K2AgIn3F12 (potassium silver indium fluoride) (space group R-3m); r²SCAN shifted to the HSE06 gap; ordinary refractive index at 589 nm 1.44; refractive index nc at 589 nm 1.46
La4GeSbTe2 (space group P2/m); r2SCAN; atomic volume 33.9 Å^3/atom
NbCs2O4H (space group Cmc21); r2SCAN; hole effective mass along a 11 m_0; hole mass parallel to the c-axis 15 m_0; effective hole mass parallel to b 25 m_0
Cd2Mn3O8 (space group C2/m); r2SCAN; bulk modulus B0 161 GPa
Nb3S5 (niobium sulfide) (space group P1); HSE06 + SOC; thermopower S at 300 K (undoped, direction of third-highest electrical conductivity) 54 μV/K; thermopower S at 600 K (undoped, direction of third-highest electrical conductivity) 41 μV/K; thermopower S at 900 K (undoped, direction of third-highest electrical conductivity) 37 μV/K
CaAu5Ga2 (space group Immm); r2SCAN; energy width ΔE of the hyperbolic window 0.00 eV; ⟨ε2^inter⟩ (800–2500 nm) 42
Re3N (rhenium nitride) (space group P-6m2); the RPA on the bulk modulus (on r²SCAN's orbitals); B_RPA 393 GPa [observed: bulk modulus 395 GPa (hexagonal, powder, experimental bulk modulus from cited work)]
AuInS (gold indium sulfide) (space group P21/c), substitutional Cr impurity at the In site (Cr_In), defect formation energy minimized over growth conditions; r²SCAN with HSE06 band edges (remark: further charges may be stable); formation energy with the Fermi level at midgap 2.18 eV
K2Fe2TiO6 (space group C2221); r2SCAN; theoretical band gap Eg 2.62 eV
MgWC2 (magnesium tungsten carbide) (space group R-3m); r2SCAN; E_f 0.24 eV atom⁻¹
cubic ZrO2(111)/cubic BP(111)B junction, lattice match 2; r²SCAN+rVV10 with HSE06 band edges; valence band offset of ZrO2 with respect to BP -3.21 eV; conduction band offset of ZrO2 with respect to BP -0.166 eV
YPd2In7 (space group I4/mmm); r2SCAN; occupation n_5p per In atom 1.9; mean energy of the filled indium 5p states measured from the Fermi level -3.23 eV
BaMgF4 (barium magnesium fluoride) (space group Cmcm), hole transport; HSE06 + SOC (remark: The holes are so heavy that they may hop rather than move in bands, which the calculation assumes); thermoelectric power at 300 K and a carrier density of 1e+18 cm⁻³ 760 μV/K; thermoelectric power at 300 K and a carrier density of 1e+19 cm⁻³ 563 μV/K; thermoelectric power at 300 K and a carrier density of 1e+20 cm⁻³ 371 μV/K; thermoelectric power at 300 K and a carrier density of 1e+21 cm⁻³ 205 μV/K
wurtz-stannite CdAg2SiS4, Ag-on-Cd antisite defect (Ag_Cd), defect formation energy minimized over growth conditions; r²SCAN with HSE06 band edges (remark: further charges may be stable); defect formation energy ΔHD,q (q = +1, EF = EV) 1.30 eV; defect formation energy ΔHD,q (q = -1, EF = EV) 0.83 eV
NaTlO2 (space group R-3m), electrons; HSE06 + SOC; thermoelectric power at 600 K and a carrier density of 1e+18 cm⁻³ -418 μV/K; thermoelectric power at 600 K and a carrier density of 1e+19 cm⁻³ -226 μV/K; thermoelectric power at 600 K and a carrier density of 1e+20 cm⁻³ -78 μV/K
Mg3In4Te9 (magnesium indium telluride) (space group C2); r²SCAN+rVV10; atomic volume 35.0 Å^3/atom
Ni31Si12 (nickel silicide) (space group P321); r2SCAN; CIELAB lightness L* 79; CIE a* 0.00; color parameter b* 8; chroma C* 8
Ir2B (iridium boride) (space group Fdd2); r2SCAN; real dielectric function ε1(633 nm) -0.03; Im(ε) at 633 nm 23
Al0.9375Ga0.0625P/In0.25Ga0.75As heterojunction on GaAs(110); HSE06 + SOC; conduction band offset of In0.25Ga0.75As with respect to Al0.9375Ga0.0625P -0.048 eV; valence band offset of Al0.9375Ga0.0625P with respect to In0.25Ga0.75As -1.010 eV; theoretical band gap Eg of Al0.9375Ga0.0625P 2.034 eV; theoretical band gap Eg of In0.25Ga0.75As 0.976 eV
RbCuTe (rubidium copper telluride) (space group C2/m); r²SCAN+rVV10; density of states effective mass for electrons 0.24 m_0; effective density of states at the conduction band edge at 300 K 3e+18 cm⁻³; splitting between the lowest and second-lowest conduction bands 0.07 eV; hole effective mass 0.47 m_0; mh* (DOS) 1.4 m_0; NV (300 K) 4.1e+19 cm⁻³
MgZnO2 (space group Pmmn); HSE06+BSE; BSE refractive index at 589 nm 1.957
SiP2O7(11-20) surface (space group P63/m), terminated by a half layer of O, with a half layer of O and O beneath; r2SCAN; surface energy σ 0.95 J m⁻²
FeV3S6 (space group P6322); r2SCAN; density of states at the Fermi level 0.41 per eV per atom
BaSb3 (barium antimonide) (space group C2/m); HSE06 + SOC; intrinsic σ/τ along the most conductive axis at 300 K 79 ×10¹⁸ per Ω m s; intrinsic σ/τ along the most conductive axis at 600 K 81 ×10¹⁸ per Ω m s; intrinsic σ/τ along the most conductive axis at 900 K 86 ×10¹⁸ per Ω m s; σ/τ (no doping, second principal direction, T = 300 K) 36 ×10¹⁸ per Ω m s; σ/τ (no doping, second principal direction, T = 600 K) 38 ×10¹⁸ per Ω m s; σ/τ (no doping, second principal direction, T = 900 K) 40 ×10¹⁸ per Ω m s
CaPt2Ge (calcium platinum germanide) (space group Cmcm); r2SCAN; ρ × λ (worst axis) 50.6 ×10⁻¹⁶ Ω m²
CuFeAu2O6 (space group C2/c); r²SCAN+U; K/μ 2.06; longitudinal speed of sound 5.13 km s⁻¹; transverse wave speed cT 2.79 km s⁻¹; vm 3.11 km s⁻¹; θD 409 K; minimum lattice thermal conductivity κ_min 1.2 W/(m K)
Zn4CdSe3Te2 (space group Cm); AM05; electron effective mass 0.09 m_0
FeCu4S4 (iron copper sulfide) (space group I-42m), under 4.5 GPa pressure; HSE06; atomic volume 16.3 Å^3/atom
Y-Pd-Sn compound YPd5Sn (space group P4/mmm); r2SCAN; density of states at the Fermi level with spin-orbit coupling 0.18 per eV per atom
(NH4)2SO3·H2O (space group P21/c); r²SCAN+rVV10; E_f -0.83 eV atom⁻¹ [observed: formation enthalpy -284.22 kcal/mol for (NH4)2SO3(H2O) (298 K)]
KOsOBr4 (space group C2/m); r²SCAN+D3(BJ); density of electronic states g(E) within roughly 0.2 eV on either side of the Fermi level 0.848 states/eV per atom
TiRu2P3 (titanium ruthenium phosphide) (space group P21/c); r²SCAN+rVV10; crystallographic density Dx 6.86 g/cm^3; ΔE vs. competing phases 43 meV per atom; E_coh 5.69 eV atom⁻¹; N(EF) 0.36 per eV per atom